DFT results

- orthorhombic MgSiO₃ perovskite: DFT-r2SCAN shear modulus 177 GPa, Young's modulus 432 GPa, Poisson ratio 0.22, density 4.10 g/cm³, hydrostatic bulk modulus 256 GPa, universal anisotropy index 0.07; vs experiment: shear modulus 184.2 GPa (bridgmanite), Poisson's ratio 0.224 (300 K, isotropic average from Brillouin data of Yeganeh-Haeri), density 4.104 g/cm³ (perovskite), bulk modulus 245 GPa (orthorhombic perovskite, Brillouin spectroscopy); MgSiO3 (phase not stated): Young's modulus 90 GPa (ceramic)
- SnMn₃Nb₂ (P6₃/mmc): r²SCAN + SOC orbital moments (spins along c, Nb) -0.004 μB